First-principles data

Formula & Space group & System & experiment & Functional & Net moment [μB/atom] \\
\hline
thiospinel zinc thiochromite & - & - & saturation moment per atom 0.8571 μB (single crystal, in a saturating field, 1.5 K, pulsed-field magnetisation) & DFT (r2SCAN) & 0.86 \\
orthorhombic Pd₅RhV₂ & Pbam & - & - & DFT (r2SCAN) & 0.00 \\
tetragonal Al₂AuFe & P4/mmm & - & - & DFT (r2SCAN) & 0.00 \\
MgNb2O4 & P63/mmc & - & - & DFT (r2SCAN) & 0.00 \\
monoclinic FeSc₂C₂ & C2/m & - & - & DFT (r2SCAN) & 0.32 \\
Na2PaTe3 & C2/m & - & - & r2SCAN+rVV10 & 0.00 \\
cubic AgIrEuH₆ & F4̄3m & - & - & DFT (r2SCAN) & 0.78 \\
tetragonal Pt₉CrTi₂ & P4/mmm & - & - & DFT (r2SCAN) & 0.29 \\
CoSb2O3I2 & P-1 & - & - & r2SCAN+U+rVV10 & 0.00 \\
tetragonal In₅Ru₄Fe & P4/mmm & under 5 GPa pressure & - & DFT-PBEsol & 0.21 \\
cubic Pu₃ScK₄O₁₂ & Im3̄m & - & - & DFT (r2SCAN) & 0.35 \\
Sr4Ag & Pm-3m & - & - & DFT (r2SCAN) & 0.03 \\
triclinic Al₂CuSiTe₆ & P1 & - & - & r2SCAN+rVV10 & 0.00 \\
tetragonal NbLaAsO & P4/nmm & - & - & DFT (r2SCAN) & 0.00 \\
monoclinic NiKSO₄ & C2/m & - & - & PBE+U & 0.00 \\
monoclinic Gd₂Ti₂O₇ (gadolinium titanate) & C2/m & - & - & DFT (r2SCAN) & 0.00 \\